Simulation summary

Calculations on Hf3Pt5 (space group P4/mmm) with r2SCAN yield a reflectance (λ = 450 nm) of 40 %, a reflectance (λ = 550 nm) of 38 %, a reflectance (λ = 633 nm) of 35 % and a reflectance (λ = 650 nm) of 34 %.

Calculations on C10H24Br6Ga2P2 (space group P-1) with r2SCAN+rVV10 yield an EFG Vzz (Ga) of -3.36 ×10²¹ V/m², an electric field gradient asymmetry η at the gallium nucleus of 0.43, a Ga quadrupolar coupling constant CQ (absolute value) of 13.9 MHz, a frequency of the uppermost Ga NQR line of 7.17 MHz, an EFG Vzz (P) of -3.54 ×10²¹ V/m² and an electric field gradient asymmetry η at the phosphorus nucleus of 0.57.

Calculations on PtV₈Nb₃ (space group R3m) with r2SCAN yield a bare intraband plasma frequency ħω_p of 3.04 eV, a lowest principal unscreened plasma frequency of 2.79 eV, a position of the lowest plasmon resonance of 11.01 eV, a −ε′/ε″ (633 nm) of 0.03, a solar absorptance of an opaque sample of 37 % and a T_vis of a 10 nm film of 14 %.

With r2SCAN+rVV10, we obtain for SrCa4Se5 (space group C2/m) (at 300 K) a lattice thermal conductivity (κl) along [100] of 8.5 W/m·K, a b-axis lattice thermal conductivity of 10 W/m·K and a c-axis lattice thermal conductivity of 8.5 W/m·K.

With r2SCAN, we obtain for Y4Ni3Ge (space group Pmm2) an electronic density of states at the Fermi level N(EF) of 0.72 per eV per atom.

Calculations on BiYLi₂Te₄ (space group P2/m) with PET-MAD-S 1.6 (machine-learned potential) (remark: without LO-TO splitting) yield a highest phonon wavenumber at q = 0 (without LO–TO splitting) of 201 cm⁻¹.

Calculations on BiAgP₂Se₆ (space group R3̄) with r2SCAN+rVV10 and r2SCAN yield a position of the strongest infrared absorption band of 426 cm⁻¹, an integrated IR intensity (strongest peak) of 1196 km/mol, a sum of IR intensities of 2543 km/mol and a highest polar longitudinal optical phonon frequency of 454 cm⁻¹.

With HSE06, we obtain for WPt2Ge3 (space group Pmc21) (remark: doubtful: it includes the strain energy of another functional's geometry) a formation energy per atom of -0.37 eV per atom.

Calculations on PuNiTlF₆ (space group P3̄1c) with HSE06 yield a calculated energy band gap of 3.86 eV.

When Cd2Eu5Sb5F (Cmcm) is measured, the volume is 29.02 Å³/atom (120 K, diffraction). Calculations on Cd₂Eu₅Sb₅F (space group Cmcm) with r2SCAN+rVV10 yield a mean atomic volume of 28.1 A^3/atom.

Calculations on Nb2Ge (space group I4/mcm) with r2SCAN yield a Nb 4d projected DOS at the Fermi level (states/eV per Nb atom) of 0.81, a Ge 4s projected DOS at the Fermi level (states/eV per Ge atom) of 0.010 and a Ge 4p projected DOS at the Fermi level (states/eV per Ge atom) of 0.065.

Calculations on electrons in BaSi(PO4)2 (space group C2/m) with r2SCAN + spin-orbit coupling yield a Seebeck coefficient at 300 K and a carrier concentration of 1e+18 cm⁻³ of -412 uV/K, a Seebeck coefficient at 300 K and a carrier concentration of 1e+19 cm⁻³ of -221 uV/K and a Seebeck coefficient at 300 K and a carrier concentration of 1e+20 cm⁻³ of -73 uV/K.